1. TaOs3 (Pm-3m, no. 221): r2SCAN K_0 358 GPa
2. Pa2BeB10 (Pbam): r2SCAN CIELAB lightness L* 67, a* coordinate in CIELAB color space 7, b* (CIELAB color) -8, C* 11
3. SiS2 (Pna21): HSE06 calculated bandgap energy 4.18 eV
4. Sc2S3 (C2/m, no. 12), at 300 K: r2SCAN lattice heat conductivity 5.3 W/m-K, lattice thermal conductivity κ_l in the absence of isotopic disorder 5.3 W/m-K, lattice thermal conductivity at a grain size of 100 nm 3.6 W/m-K, lattice thermal diffusivity α_L 3.0 mm²/s, heat capacity at constant volume (C_v) 1.74 MJ/(m³ K), anharmonic phonon line width in % of frequency (heat-capacity-weighted average) 1.4
5. Cs2NiU3O12 (R-3m): r²SCAN+U formation energy relative to the convex hull 67 meV atom⁻¹, crystal density 6.66 g cm⁻³
6. RbNdTa2O7 (P4/mmm, no. 123): HSE06 high-frequency relative permittivity 3.61, refractive index n 1.90, birefringence 0.099, sub-bandgap reflectance 0.096, electronic polarizability α_e 18.6 Å³ per formula unit
7. C6H12MnO14P2 (P-1, no. 2): r²SCAN+U+rVV10 Curie–Weiss temperature -2.2 K
8. TcCl2F5 (P-1, no. 2): r²SCAN+rVV10 formation enthalpy -1.72 eV per atom
9. Na2AgInBr6 (R3): r²SCAN+rVV10 volume 28.1 Å3/atom
10. ordered Cu2Sn0.5Si0.5S3 (Cm, no. 8): evGW@r²SCAN calculated smallest valence-to-conduction band gap at the same k-point 1.270 eV; vs expt.: Cu2Sn0.5Si0.5S3 (alloy, Cc): band gap = 1.4 eV
11. CaYRh2 (P4/mmm, no. 123): HSE06 DOS within ~0.4 eV of E_F 0.301 states/eV per atom
12. AgAu7 (Fm-3m, no. 225): r2SCAN total magnetic moment per atom 0.00 μ_B/atom
13. NaCaP3O9 (P-1, no. 2): r2SCAN hole effective mass at 21° from the normal to the ac plane 3.6 m_e, hole eff. mass (8° from [101]) 7.5 m_e, hole eff. mass (22° from [10−1]) 13 m_e
14. Bi3FeO7 (P21): r²SCAN+U B/G 2.01, longitudinal acoustic velocity 4.44 km/s, transverse elastic wave velocity v_t 2.43 km/s, average sound velocity 2.71 km/s, θ_D 335 K, minimum lattice thermal conductivity 0.89 W/m-K
15. CuIn2AsTe2 (I-4m2): r²SCAN with spin–orbit coupling (remark: The undoped crystal's own electrons and holes change the coefficient by 10 μV/K or more up to 10¹⁹ per cm³ at 300 K, up to 10¹⁹ at 600 K and up to 10²⁰ at 900 K, and the second set's often at heavier doping and lower temperature too. Those values, of which some even have their sign reversed, hang on the gap, and on giving electrons and holes the same relaxation time. r2SCAN usually makes a gap too narrow. HSE06 gives these bands a gap of 0.44 eV) ratio of electrical conductivity to relaxation time at 600 K without doping 0.85 ×10¹⁸ per Ω m s, ratio of electrical conductivity to relaxation time at 900 K without doping 1.8 ×10¹⁸ per Ω m s
16. ZrVPt6 (P4/mmm): r2SCAN spectral reflectance R(λ) at 450 nm 60 %, spectral reflectance R(λ) at 550 nm 60 %, spectral reflectance R(λ) at 633 nm 59 %, spectral reflectance R(λ) at 650 nm 59 %
17. Ag2GeTe2S (Cmc21, no. 36), N_{Te}: HSE06 ε(−/0) − E_v 0.05 eV, E_c − ε(−/0) 0.63 eV
18. TiSe3 (P21/m, no. 11): r²SCAN+rVV10 shear modulus μ 22.8 GPa, modulus of elasticity 57.1 GPa, transverse contraction ratio 0.25, crystal density 5.44 g cm⁻³, bulk modulus −V(∂P/∂V) 34.9 GPa, elastic anisotropy index Aᵁ 2.8
19. C14H28Co3N6O20P4 (P-1): r²SCAN+rVV10 formation energy relative to the convex hull 176 meV atom⁻¹, atomization energy per atom 4.67 eV per atom, crystal density 2.21 g cm⁻³
20. Al3CrO6 (Pc, no. 7): GW (G0W0 from r²SCAN) calculated minimum direct band gap 5.06 eV, calculated band gap with SOC 5.03 eV, quasi-particle pole strength at the valence band top 0.74, Z(CBM) 0.75
21. CoP2O7 (P-1, no. 2): HSE06 calculated bandgap energy 2.29 eV
22. HfZr2Pd2 (P4/mbm, no. 127): r2SCAN (remark: elastically unstable) C11 153 GPa, C12 166 GPa, C13 117 GPa, C33 179 GPa, C44 49.2 GPa, C66 56.0 GPa
23. ScCuSi (P-62m), electrons: r²SCAN with spin–orbit coupling (remark: The undoped crystal's own electrons and holes change the coefficient by 10 μV/K or more up to 10²¹ per cm³ at 300 K, up to 10²¹ at 600 K and up to 10²¹ at 900 K, and the second set's often at heavier doping and lower temperature too. Those values hang on the overlap, and on giving electrons and holes the same relaxation time. r2SCAN can close a real gap. HSE06 gives these bands no gap) peak τ-scaled power factor σS²/τ at 300 K 0.66 ×10¹⁰ W/(m K² s), peak τ-scaled power factor σS²/τ at 600 K 1.1 ×10¹⁰ W/(m K² s), peak τ-scaled power factor σS²/τ at 900 K 0.68 ×10¹⁰ W/(m K² s)
24. V6AuSn (Amm2, no. 38): r2SCAN C44 85.0 GPa, C55 32.7 GPa, C66 69.0 GPa